Calculated properties

Formula & Space group & System & Functional & Result & lab value \\
\hline
CaPdH$_6$ & R$\bar{3}$m, rhombohedral & - & PBEsol+SOC & lowest q = 0 optical phonon frequency ν$_{opt}$ (minus sign if imaginary) 108.3 cm-1 & - \\
CsRbCa$_2$Sb$_2$ & P4mm, tetragonal & - & r²SCAN & lowest q = 0 optical phonon frequency ν$_{opt}$ (minus sign if imaginary) 45.76 cm-1; average κ$_L$ at 300 K 1.220 W/(m K); κ$_{ph}$(300 K) perpendicular to the c axis 1.508 W/(m K); κ$_L$,c(300 K) 0.646 W/(m K); average κ$_L$ at 300 K (isotopically pure) 1.240 W/(m K) & - \\
RuO$_4$ & C2/c, monoclinic & - & HSE06+D3 & lowest q = 0 optical phonon frequency ν$_{opt}$ (minus sign if imaginary) 42.40 cm-1 & - \\
V2Al & Cmcm & +1% biaxial strain in the (010) plane & HSE06 & lowest q = 0 optical phonon frequency ν$_{opt}$ (minus sign if imaginary) -133.2 cm-1 & - \\
GdVO$_4$ & P4/nbm, tetragonal & -2% strain applied along the [110] axis & HISS & lowest q = 0 optical phonon frequency ν$_{opt}$ (minus sign if imaginary) 110.0 cm-1 & - \\
CaCdSe2 & R-3m & - & PET-OMat-S+D3(BJ) (machine-learned potential) & lowest q = 0 optical phonon frequency ν$_{opt}$ (minus sign if imaginary) 91.74 cm-1; average κ$_L$ at 300 K 2.083 W/(m K); κ$_{ph}$(300 K) perpendicular to the c axis 2.030 W/(m K); κ$_L$,c(300 K) 2.190 W/(m K); average κ$_L$ at 300 K (isotopically pure) 2.103 W/(m K) & - \\
Nb3WCN2 & Imm2 & - & GGA-PBEsol & lowest q = 0 optical phonon frequency ν$_{opt}$ (minus sign if imaginary) 98.84 cm-1; electron-phonon coupling parameter 0.743; electron mean free path (EMFP) at 300 K 3.672 nm & - \\
Zr$_2$N$_2$Te & P6$_3$/mmc, hexagonal & P = 15 GPa & r²SCAN & lowest q = 0 optical phonon frequency ν$_{opt}$ (minus sign if imaginary) 85.61 cm-1 & - \\
CaLaPtCu & Amm2, orthorhombic & - & GGA-PBEsol & lowest q = 0 optical phonon frequency ν$_{opt}$ (minus sign if imaginary) 84.63 cm-1 & - \\
ordered Cd$_{0.5}$Zn$_{0.5}$Te & R3m, rhombohedral & - & GGA-PBEsol & lowest q = 0 optical phonon frequency ν$_{opt}$ (minus sign if imaginary) 24.93 cm-1 & - \\
MoP$_2$ & Cmc2$_1$, orthorhombic & - & HSE06 & lowest q = 0 optical phonon frequency ν$_{opt}$ (minus sign if imaginary) 224.4 cm-1 & - \\
LuBiO$_4$ & C2/c, monoclinic & - & GGA-PBEsol & lowest q = 0 optical phonon frequency ν$_{opt}$ (minus sign if imaginary) 85.83 cm-1 & - \\
ZrTiAg & I4mm, tetragonal & - & LDA & lowest q = 0 optical phonon frequency ν$_{opt}$ (minus sign if imaginary) 132.4 cm-1 & - \\
Zn$_3$Al & C2/m, monoclinic & (010) biaxial strain, ε = +1% & SevenNet-0 (machine-learned potential) & lowest q = 0 optical phonon frequency ν$_{opt}$ (minus sign if imaginary) 65.57 cm-1 & - \\
2H-WSe$_2$ & P6$_3$/mmc, hexagonal & +1.5% strain applied along the [11$\bar{2}$0] axis & rev-vdW-DF2 & lowest q = 0 optical phonon frequency ν$_{opt}$ (minus sign if imaginary) 21.85 cm-1; average κ$_L$ at 300 K 33.55 W/(m K); κ$_{ph}$(300 K) perpendicular to the c axis 49.23 W/(m K); κ$_L$,c(300 K) 2.198 W/(m K); average κ$_L$ at 300 K (isotopically pure) 35.89 W/(m K) & unstrained WSe2 (P63/mmc): thermal conductivity = 40 W/(m K) (in the basal plane, 295 K, time-domain thermoreflectance), thermal conductivity = 2.45 W/(m K) (along c, 295 K, time-domain thermoreflectance) \\
AlB4N5 & I-4 & at 8 GPa & GGA-PBEsol & lowest q = 0 optical phonon frequency ν$_{opt}$ (minus sign if imaginary) 455.8 cm-1; average κ$_L$ at 300 K 215.9 W/(m K); κ$_{ph}$(300 K) perpendicular to the c axis 216.5 W/(m K); κ$_L$,c(300 K) 214.8 W/(m K); average κ$_L$ at 300 K (isotopically pure) 233.2 W/(m K) & - \\
Y$_2$CrN & R$\bar{3}$m, rhombohedral & (0001) plane strained biaxially by +3%, remaining dimensions unchanged & SevenNet-l3i5 (machine-learned potential) & lowest q = 0 optical phonon frequency ν$_{opt}$ (minus sign if imaginary) 85.20 cm-1 & - \\
Zr$_3$SiS & Cmcm, orthorhombic & - & GGA-PBEsol & lowest q = 0 optical phonon frequency ν$_{opt}$ (minus sign if imaginary) 101.5 cm-1 & - \\
AgMg$_2$AlO$_4$ & I$\bar{4}$2m, tetragonal & - & PET-OMat-S (machine-learned potential) & lowest q = 0 optical phonon frequency ν$_{opt}$ (minus sign if imaginary) 83.81 cm-1 & - \\
NiAs-type NbS & - & - & LDA & lowest q = 0 optical phonon frequency ν$_{opt}$ (minus sign if imaginary) 154.4 cm-1 & - \\
YNbO$_4$ & F$\bar{4}$3m, cubic & - & PBEsol+D3(BJ)-ATM & lowest q = 0 optical phonon frequency ν$_{opt}$ (minus sign if imaginary) 25.99 cm-1; relative permittivity ε$_r$ (electronic contribution, averaged over directions) 2.347; static refractive index n(0) averaged over directions 1.532; birefringence (n$_e$ − n$_o$) 0.000 & - \\
MgP4O8 & P-1 & - & GGA-PBEsol & lowest q = 0 optical phonon frequency ν$_{opt}$ (minus sign if imaginary) -412.9 cm-1 & - \\
Au2AsPS8 & C2 & - & r²SCAN & lowest q = 0 optical phonon frequency ν$_{opt}$ (minus sign if imaginary) 68.17 cm-1 & - \\
CuGa$_2$AsS$_2$ & I$\bar{4}$m2, tetragonal & uniaxially strained by +2% along [100], zero transverse strain & HSE06 & lowest q = 0 optical phonon frequency ν$_{opt}$ (minus sign if imaginary) 73.54 cm-1 & - \\